| Crystal | Symmetry | System | Functional | Remark | Result | lab value |
|---|---|---|---|---|---|---|
| Ti$_3$Zn | Pm$\bar{3}$n | - | PBEsol+DMFT | - | electronic heat capacity coefficient γ 13.084 mJ/(mol K²) | - |
| BaNb$_4$O$_6$ | P4/mmm | - | PBEsol+DMFT | - | electronic heat capacity coefficient γ 8.14 mJ/(mol K²) | - |
| CNi$_2$Si$_2$Y$_2$ | C2/m | - | r²SCAN | - | energy above hull 92 meV/atom; cohesive energy 5.60 eV/atom; states at Fermi level 0.60 per eV per atom; unenhanced Sommerfeld coefficient 9.94 mJ/(mol K²); density 5.58 g/cm³ | - |
| double perovskite Ba$_2$MgO$_6$Te | - | - | PET-OMAD-S (machine-learned potential) | - | lowest optical phonon at the zone centre (negative if imaginary) 103.6 cm⁻¹; mean linear thermal expansion coefficient at 300 K 12.14 10⁻⁶/K; mean Grüneisen parameter at 300 K 1.764; heat capacity at constant pressure at 300 K 207.3 J/(mol K); entropy at 298.15 K 230.8 J/(mol K) | - |
| CMgMoTi | P6$_3$mc | - | PBEsol+DMFT | - | electronic heat capacity coefficient γ 6.480 mJ/(mol K²) | - |
| non-crystalline In$_{0.66}$Sn$_{0.34}$O$_{1.67}$ | - | - | r2SCAN+rVV10 | a learned potential made the glass | vibrational entropy at 300 K 2.60 k_B per atom; zero-point energy 63.1 meV/atom | - |
| Ge10Se3 | Im-3 | - | r2SCAN+rVV10, harmonic, at constant volume | - | harmonic heat capacity at 298 K by r2SCAN 302 J/(mol K) | - |
| Au$_5$Ga$_4$Sr$_2$ | Fmmm | - | r²SCAN | - | energy above hull 89 meV/atom; cohesive energy 3.43 eV/atom; states at Fermi level 0.39 per eV per atom; unenhanced Sommerfeld coefficient 10.0 mJ/(mol K²); density 9.97 g/cm³; formation energy with spin-orbit coupling -0.530 eV/atom | - |
| titanium monosilicide (TiSi) | Cmmm | +0.5% strain applied along the [001] axis | PBEsol+DMFT | - | electronic heat capacity coefficient γ 2.884 mJ/(mol K²) | - |
| RuPt3 | P4/nmm | at 5 GPa | PBEsol+DMFT | - | electronic heat capacity coefficient γ 14.740 mJ/(mol K²) | - |
| B$_2$N$_4$Nd$_3$ | Immm | - | r²SCAN | - | energy above hull 0.0 meV/atom; states at Fermi level 0.11 per eV per atom; unenhanced Sommerfeld coefficient 2.34 mJ/(mol K²); density 7.01 g/cm³ | density 7.15 g/cm³ (orthorhombic, single crystal, calculated from X-ray cell) |
| Au$_6$Pt$_6$Sr | Immm | - | r²SCAN | - | energy above hull 40 meV/atom; cohesive energy 4.58 eV/atom; states at Fermi level 0.50 per eV per atom; unenhanced Sommerfeld coefficient 15.5 mJ/(mol K²); density 17.18 g/cm³; formation energy with spin-orbit coupling -0.228 eV/atom | - |
| FeNNi | P4/mmm | - | r²SCAN | - | energy above hull 97 meV/atom; cohesive energy 4.73 eV/atom; states at Fermi level 0.58 per eV per atom; unenhanced Sommerfeld coefficient 4.08 mJ/(mol K²); density 7.31 g/cm³ | - |
| Pd$_2$Pt$_8$V | C2/m | - | r²SCAN | - | energy above hull 4 meV/atom; cohesive energy 5.54 eV/atom; states at Fermi level 1.17 per eV per atom; unenhanced Sommerfeld coefficient 30.4 mJ/(mol K²); density 18.39 g/cm³; formation energy with spin-orbit coupling -0.235 eV/atom | - |
| Co$_2$NiRu | Cm | under biaxial strain of +4.5% in the (010) plane | PBEsol+DMFT | - | electronic heat capacity coefficient γ 47.68 mJ/(mol K²) | - |
| Zr2CuZn | P4/mmm | - | r²SCAN | - | energy above hull 46 meV/atom; cohesive energy 4.38 eV/atom; states at Fermi level 1.07 per eV per atom; unenhanced Sommerfeld coefficient 10.12 mJ/(mol K²); density 7.27 g/cm³ | - |
| BaAl4Sb2O12 | I4/m | - | r²SCAN | - | vibrational entropy (50 K) 15 J/(mol K); vibrational entropy (100 K) 55 J/(mol K); vibrational entropy (200 K) 163 J/(mol K); vibrational entropy (298 K) 276 J/(mol K); vibrational entropy (600 K) 543 J/(mol K); vibrational entropy (1000 K) 770 J/(mol K) | - |
| AuAl$_2$ alloyed with Zn at 3 of 14 Al positions | - | - | r²SCAN | - | volume change on forming from the elements 11.5 %; heat of formation -0.409 eV/atom; energy above competing phases 0.012 eV/atom | - |
| Pr₂Pt₂In | P4/mbm | - | r²SCAN | 4f levels left out | energy above hull 33 meV/atom; states at Fermi level 0.61 per eV per atom; unenhanced Sommerfeld coefficient 7.25 mJ/(mol K²); density 10.78 g/cm³; formation energy with spin-orbit coupling -1.074 eV/atom | - |
| KLiSe | P4/nmm | - | PBEsol | - | lowest optical phonon at the zone centre (negative if imaginary) 91.33 cm⁻¹; mean linear thermal expansion coefficient at 300 K 27.97 10⁻⁶/K; thermal expansion coefficient across the c axis at 300 K 29.20 10⁻⁶/K; thermal expansion coefficient along the c axis at 300 K 25.50 10⁻⁶/K; mean Grüneisen parameter at 300 K 1.364; heat capacity at constant pressure at 300 K 71.70 J/(mol K) | - |
| Mo$_4$Nb$_3$W | P4/mmm | - | PBEsol+DMFT | - | electronic heat capacity coefficient γ 11.448 mJ/(mol K²) | - |
| OSc$_2$Ti | P6$_3$/mmc | - | PBEsol+DMFT | - | electronic heat capacity coefficient γ 8.876 mJ/(mol K²) | - |
| Y2Ni4GeSi3 | P-4m2 | - | r²SCAN | - | energy above hull 17 meV/atom; cohesive energy 5.29 eV/atom; states at Fermi level 0.48 per eV per atom; unenhanced Sommerfeld coefficient 11.4 mJ/(mol K²); density 6.33 g/cm³ | - |
| La$_4$Pd$_2$Ru | C2/m | - | r²SCAN | - | energy above hull 31 meV/atom; cohesive energy 4.91 eV/atom; states at Fermi level 0.65 per eV per atom; unenhanced Sommerfeld coefficient 10.71 mJ/(mol K²); density 7.31 g/cm³ | - |
| LaPd$_2$Si$_2$ | I4/mmm | - | r²SCAN | - | energy above hull 0.0 meV/atom; cohesive energy 5.25 eV/atom; states at Fermi level 0.46 per eV per atom; unenhanced Sommerfeld coefficient 5.40 mJ/(mol K²); density 7.41 g/cm³ | Sommerfeld coefficient 6 mJ/(mol K²) (at a low temperature, from the heat capacity) |
| Al$_4$CuNi$_3$ | Pmmm | - | PBEsol+DMFT | - | electronic heat capacity coefficient γ 6.568 mJ/(mol K²) | - |
| CuGa$_6$Sr | P4/mmm | - | r²SCAN | - | energy above hull 0.0 meV/atom; cohesive energy 3.18 eV/atom; states at Fermi level 0.23 per eV per atom; unenhanced Sommerfeld coefficient 4.40 mJ/(mol K²); density 6.26 g/cm³ | - |
| carbon dioxide (CO$_2$) | Pna2$_1$ | - | PBEsol | - | lowest optical phonon at the zone centre (negative if imaginary) 265.4 cm⁻¹; mean linear thermal expansion coefficient at 300 K 4.917 10⁻⁶/K; mean Grüneisen parameter at 300 K 0.803; heat capacity at constant pressure at 300 K 34.29 J/(mol K); entropy at 298.15 K 22.494 J/(mol K) | - |
| HfNa$_2$SnTe$_4$ | P2/m | - | r2SCAN+rVV10 | - | energy above hull 19 meV/atom; cohesive energy 3.67 eV/atom; states at Fermi level 0.04 per eV per atom; unenhanced Sommerfeld coefficient 0.72 mJ/(mol K²); density 5.91 g/cm³; formation energy with spin-orbit coupling -0.861 eV/atom | - |
| BaLaSi$_2$Zn$_2$ | P$\bar{3}$m1 | - | r²SCAN | - | energy above hull 0.0 meV/atom; cohesive energy 3.64 eV/atom; states at Fermi level 0.57 per eV per atom; unenhanced Sommerfeld coefficient 8.10 mJ/(mol K²); density 5.20 g/cm³ | - |
| MnSe$_3$Sn | P2$_1$/m | - | r2SCAN+rVV10 | - | energy above hull 52 meV/atom; cohesive energy 3.59 eV/atom; states at Fermi level 0.35 per eV per atom; unenhanced Sommerfeld coefficient 4.05 mJ/(mol K²); density 5.73 g/cm³; formation energy with spin-orbit coupling -0.583 eV/atom | - |
| BaMgSn2Se6 | C2/c | - | PET-MAD, harmonic, on a structure that the potential relaxed and DFT didn't | - | ratio of the lowest phonon gap's upper edge to its lower (1 if there is no gap) by a learned potential 1.14; zero-point energy by a learned potential 24.5 meV per atom; vibrational entropy at 298 K by a learned potential 410 J/(mol K) | - |